- magnesium phosphide (MgP) [F-43m, No. 216]: r2SCAN meta-GGA density 1.81 g cm⁻³
- Sn2Co intermetallic [I4/mcm, No. 140]: r2SCAN meta-GGA electronic density of states near the Fermi level (within about 0.2 eV) 0.455 states/eV per atom, direction-averaged Drude plasma frequency 4.638 eV, in-plane Drude plasma frequency 4.989 eV, free-carrier plasma energy in the c direction 3.839 eV, orientationally averaged ρλ figure of merit 14.03 10⁻¹⁶ Ω m², product of resistivity and electron mean free path in the ab plane 12.19 10⁻¹⁶ Ω m²
- CrSi2 [Fddd]: r2SCAN meta-GGA bulk modulus K 216 GPa; vs lab value: CrSi2 (P6222): bulk modulus = 172 GPa (single crystal)
- LiSb [P4/mmm]: r2SCAN meta-GGA minimum principal-axis plasma energy ħω_p,min 4.57 eV, α_sol (flat surface) 23 %, plasmonic figure of merit −ε′/ε″ at 555 nm 7.53, reflectivity at 555 nm 68 %, polarised reflectance contrast ΔR at 555 nm 83 points
- titanium niobium oxide (TiNbO4) [I-4m2, No. 119], uniaxial strain ε = +4.5% along [001]: MACE-MPA-0 (machine-learned potential) strain-induced change in total energy 8.051 meV atom⁻¹, σ_uniaxial (tensile > 0) 4.310 GPa
- wurtzite SiGe [P63mc], +3.6% biaxial strain in the (0001) plane, other dimensions held: GFN1-xTB (tight binding) strain-induced change in total energy 30.12 meV atom⁻¹, average in-plane stress (tensile positive) 5.124 GPa
- La8Ca3N9H2 (010) surface [C2/m, No. 12]: r2SCAN+rVV10 E_surf 0.82 J m-2
- zirconium aluminum arsenide (Zr4AlAs) [P4/mcc, No. 124]: r2SCAN meta-GGA density 6.36 g cm⁻³, atomization energy per atom 5.58 eV per atom, DOS at the Fermi level 0.528 per eV per atom